Simulation summary

With r2SCAN+U, we obtain for tetragonal Sr3FeSbO7 [I4mm, tetragonal] (remark: without LO-TO splitting) a highest phonon wavenumber at q = 0 (without LO–TO splitting) of 743 cm-1.
Calculations on C4H8N2Se4 [C2/m] with r2SCAN+D3(BJ) (remark: without LO-TO splitting) yield a highest phonon wavenumber at q = 0 (without LO–TO splitting) of 3222 cm-1.
Calculations on orthorhombic Pb2Cd3SSe4 [Imm2, orthorhombic] with DFT (PBEsol) (remark: without LO-TO splitting) yield a highest phonon wavenumber at q = 0 (without LO–TO splitting) of 267 cm-1.
Calculations on monoclinic RhPoAt [C2/m, monoclinic] with rVV10 (remark: without LO-TO splitting) yield a highest phonon wavenumber at q = 0 (without LO–TO splitting) of 176 cm-1.
With MACE-MPA-0 (machine-learned potential), we obtain for monoclinic ScCr5 [C2/m, monoclinic] (remark: without LO-TO splitting) a highest phonon wavenumber at q = 0 (without LO–TO splitting) of 253 cm-1.
With r2SCANh, we obtain for orthorhombic Ba2GeO4 [Pnma, orthorhombic] (remark: without LO-TO splitting) a highest phonon wavenumber at q = 0 (without LO–TO splitting) of 784 cm-1.
With DFT (PBEsol), we obtain for tetragonal PdNiGe [P4/nmm, tetragonal] (remark: without LO-TO splitting) a highest phonon wavenumber at q = 0 (without LO–TO splitting) of 297 cm-1.
With DFT (PBEsol), we obtain for monoclinic ordered Sc0.25In0.25Al0.5N [C2/m, monoclinic] (at 6 GPa) (remark: without LO-TO splitting) a highest phonon wavenumber at q = 0 (without LO–TO splitting) of 674 cm-1.
With r2SCAN meta-GGA, we obtain for AgZrO(AsO4) [C2/c] (remark: has imaginary modes; without LO-TO splitting) a highest phonon wavenumber at q = 0 (without LO–TO splitting) of 904 cm-1.
With r2SCAN meta-GGA, we obtain for Cd2UO5 [C2/c] (remark: without LO-TO splitting) a highest phonon wavenumber at q = 0 (without LO–TO splitting) of 719 cm-1.
Calculations on trigonal CaAl2Si2O8 [P-3, trigonal] with rigid-ion Morse (force field) (remark: without LO-TO splitting) yield a highest phonon wavenumber at q = 0 (without LO–TO splitting) of 985 cm-1.
With PET-OMAD-S+D3(BJ) (machine-learned potential), we obtain for cubic Cs2LiAlCl6 [Fm-3m, cubic] (+0.75% biaxial strain in the (111) plane) (remark: without LO-TO splitting) a highest phonon wavenumber at q = 0 (without LO–TO splitting) of 343 cm-1.
With r2SCAN meta-GGA, we obtain for tetragonal Ta2ZrC2Si [I4mm, tetragonal] (remark: without LO-TO splitting) a highest phonon wavenumber at q = 0 (without LO–TO splitting) of 626 cm-1.
With SevenNet-0 (machine-learned potential), we obtain for monoclinic BaBi2O6 [C2/c, monoclinic] (remark: without LO-TO splitting) a highest phonon wavenumber at q = 0 (without LO–TO splitting) of 549 cm-1.
Calculations on orthorhombic Ti6HfNb2In3 [Cmmm, orthorhombic] (-2.4% biaxial strain in the (001) plane) with r2SCAN meta-GGA (remark: without LO-TO splitting) yield a highest phonon wavenumber at q = 0 (without LO–TO splitting) of 253 cm-1.
With r2SCAN meta-GGA, we obtain for tetragonal ordered HgGe0.5Si0.5As2 [I-42m, tetragonal] (on the lattice of Cd2GeSiAs4) (remark: without LO-TO splitting) a highest phonon wavenumber at q = 0 (without LO–TO splitting) of 374 cm-1.
Calculations on beta-MoGe2 (-3.6% uniaxial strain along [100]) with WC (remark: without LO-TO splitting) yield a highest phonon wavenumber at q = 0 (without LO–TO splitting) of 272 cm-1.
With MACE-MPA-0+D3(BJ) (machine-learned potential), we obtain for trigonal AcScTeO6 [P312, trigonal] (-2% uniaxial strain along [0001]) (remark: without LO-TO splitting) a highest phonon wavenumber at q = 0 (without LO–TO splitting) of 686 cm-1.
Calculations on cubic FeCo2Pb [Fm-3m, cubic] with PET-OMat-S (machine-learned potential) (remark: without LO-TO splitting) yield a highest phonon wavenumber at q = 0 (without LO–TO splitting) of 190 cm-1.
With Tersoff (force field), we obtain for orthorhombic ordered Si0.5Ge0.5 [Imm2, orthorhombic] (-2.4% biaxial strain in the (001) plane, other dimensions held) (remark: without LO-TO splitting) a highest phonon wavenumber at q = 0 (without LO–TO splitting) of 543 cm-1. When Si0.5Ge0.5 (diamond-type random alloy, Fd-3m) is measured, the highest zone-centre phonon is 490 cm⁻¹ (film, 300 K, Raman scattering).
Calculations on CuPt-ordered Ga2PAs [R3m] (at 2 GPa) with CHGNet 0.3.0 (machine-learned potential) (remark: without LO-TO splitting) yield a highest phonon wavenumber at q = 0 (without LO–TO splitting) of 274 cm-1.
With HSE06 hybrid DFT, we obtain for trigonal YAgS2 [P-3m1, trigonal] (remark: without LO-TO splitting) a highest phonon wavenumber at q = 0 (without LO–TO splitting) of 279 cm-1.
With PET-OMat-S (machine-learned potential), we obtain for trigonal Ta2Nb2CN [P3m1, trigonal] (-1% biaxial strain in the (11-20) plane) (remark: without LO-TO splitting) a highest phonon wavenumber at q = 0 (without LO–TO splitting) of 633 cm-1.
With r2SCAN meta-GGA, we obtain for tetragonal SrHfN2 [P4/nmm, tetragonal] (on the lattice of BaHfN2) (remark: without LO-TO splitting) a highest phonon wavenumber at q = 0 (without LO–TO splitting) of 702 cm-1.
Calculations on tetragonal ordered CuIn0.5Ga0.5Se2 [I-4, tetragonal] (+1% uniaxial strain along [110]) with r2SCAN meta-GGA (remark: without LO-TO splitting) yield a highest phonon wavenumber at q = 0 (without LO–TO splitting) of 232 cm-1.
With HSE06 hybrid DFT, we obtain for tetragonal CsAgPo [P4/nmm, tetragonal] (remark: without LO-TO splitting) a highest phonon wavenumber at q = 0 (without LO–TO splitting) of 85 cm-1.
Calculations on tetragonal Sc3NiZn2 [P4/mmm, tetragonal] with PET-OMat-S (machine-learned potential) (remark: without LO-TO splitting) yield a highest phonon wavenumber at q = 0 (without LO–TO splitting) of 242 cm-1.
Calculations on monoclinic ordered HfS1.25Te0.75 [Pm, monoclinic] (+0.8% uniaxial strain along [100]) with rVV10 (remark: without LO-TO splitting) yield a highest phonon wavenumber at q = 0 (without LO–TO splitting) of 300 cm-1.
With r2SCAN meta-GGA, we obtain for rhombohedral Be2Cd3Se5 [R3m, rhombohedral] (on the lattice of Be2Zn3Se5) (remark: without LO-TO splitting) a highest phonon wavenumber at q = 0 (without LO–TO splitting) of 638 cm-1.
Calculations on orthorhombic Ca4OS3 [Pmn21, orthorhombic] (+2.4% shear strain between [100] and [010]) with r2SCAN meta-GGA (remark: without LO-TO splitting) yield a highest phonon wavenumber at q = 0 (without LO–TO splitting) of 380 cm-1.
With r2SCAN+rVV10, we obtain for cinnabar HgTe (remark: without LO-TO splitting) a highest phonon wavenumber at q = 0 (without LO–TO splitting) of 172 cm-1. Experimentally, HgTe (zinc blende, F-43m) has a highest zone-centre phonon of 116 cm⁻¹ (film, 1.5 K, resonant Raman scattering).
With DFT (PBEsol), we obtain for C15 PuRu2 (remark: without LO-TO splitting) a highest phonon wavenumber at q = 0 (without LO–TO splitting) of 284 cm-1.